Calculated properties

Calculations on Zn$_3$MnO$_4$ [Pmn2$_1$] with r2SCAN+U (remark: without LO-TO splitting) yield a highest optical phonon frequency at Γ of 541 1/cm. With Stillinger-Weber (force field), we obtain for Zn$_5$S$_3$Te$_2$ [I-4m2] (remark: without LO-TO splitting) a highest optical phonon frequency at Γ of 445 1/cm. With DFT-r2SCAN, we obtain for Nb$_5$O$_{12}$F [Pmma] (remark: has imaginary modes; without LO-TO splitting) a highest optical phonon frequency at Γ of 948 1/cm. With DFT-PBEsol, we obtain for CaMg$_2$In$_2$N$_4$ [Cm] (remark: without LO-TO splitting) a highest optical phonon frequency at Γ of 663 1/cm. Calculations on brookite titania with DFT-HSE06 (remark: without LO-TO splitting) yield a highest optical phonon frequency at Γ of 881 1/cm. When TiO2 (rutile, P42/mnm) is measured, the highest zone-centre phonon is 826 cm⁻¹ (single crystal, B2g mode). Calculations on Ni$_3$PdC [Pm-3m] with HISS (remark: without LO-TO splitting) yield a highest optical phonon frequency at Γ of 298 1/cm. Calculations on CoNiAl [P3m1] with DFT-PBEsol (remark: without LO-TO splitting) yield a highest optical phonon frequency at Γ of 376 1/cm. With r2SCAN+rVV10, we obtain for YMnTe3 [P21/m] (remark: without LO-TO splitting) a highest optical phonon frequency at Γ of 201 1/cm. Calculations on CdAlNO [Pmc2$_1$] with r2SCAN+D3(BJ)-ATM (remark: without LO-TO splitting) yield a highest optical phonon frequency at Γ of 750 1/cm. Calculations on PdAuAg [I4mm] with EAM (force field) (remark: without LO-TO splitting) yield a highest optical phonon frequency at Γ of 160 1/cm. Calculations on Hf$_3$Mg$_2$ [R-3m] with vdW-DF-C09 (remark: without LO-TO splitting) yield a highest optical phonon frequency at Γ of 306 1/cm. With DFT-r2SCAN, we obtain for MgHgZn$_2$Se$_4$ [P3m1] (remark: without LO-TO splitting) a highest optical phonon frequency at Γ of 308 1/cm. Calculations on Mo$_6$RuCo [Pm-3] with PET-OMat-S (machine-learned potential) (remark: without LO-TO splitting) yield a highest optical phonon frequency at Γ of 275 1/cm. Calculations on Mg$_2$Cd$_5$S$_7$ [R3m] with MACE-MPA-0 (machine-learned potential) (remark: without LO-TO splitting) yield a highest optical phonon frequency at Γ of 345 1/cm. Calculations on DyPtPb [F-43m] with MACE-MPA-0 (machine-learned potential) (remark: not the ground state; without LO-TO splitting) yield a highest optical phonon frequency at Γ of 104 1/cm. Calculations on tetragonal strontium nickel molybdate with PBEsol+U (remark: without LO-TO splitting) yield a highest optical phonon frequency at Γ of 812 1/cm. Calculations on In$_3$C$_2$ [R-3m] with DFT-HSE06 (remark: without LO-TO splitting) yield a highest optical phonon frequency at Γ of 410 1/cm. With DFT-r2SCAN, we obtain for Ba$_2$SrB$_6$O$_{12}$ [R-3c] (remark: without LO-TO splitting) a highest optical phonon frequency at Γ of 1536 1/cm. Calculations on chalcopyrite CuInS2 [I-42d] (at 1.5 GPa) with DFT-PBEsol (remark: without LO-TO splitting) yield a highest optical phonon frequency at Γ of 329 1/cm. Measurements on CuInS2 (I-42d) at ambient pressure find a highest zone-centre phonon of 328 cm⁻¹ (infrared spectroscopy). Calculations on Ti3Pt [Pm-3n] (-2% biaxial strain in the (111) plane) with DFT-r2SCAN (remark: without LO-TO splitting) yield a highest optical phonon frequency at Γ of 318 1/cm. Calculations on MnAl [Pm-3m] (-1.6% biaxial strain in the (110) plane) with DFT (LDA) (remark: without LO-TO splitting) yield a highest optical phonon frequency at Γ of 386 1/cm. With r2SCAN+U, we obtain for Cr$_2$Te$_4$O$_{11}$ [P2$_1$/c] (remark: has imaginary modes; without LO-TO splitting) a highest optical phonon frequency at Γ of 820 1/cm. Calculations on SiGe$_7$ [P-4m2] (under an applied pressure of 2 GPa) with DFT (LDA) (remark: without LO-TO splitting) yield a highest optical phonon frequency at Γ of 406 1/cm. Calculations on dititanium nitride [P-3m1] (using the Hf$_2$N cell parameters) with DFT-r2SCAN (remark: without LO-TO splitting) yield a highest optical phonon frequency at Γ of 448 1/cm.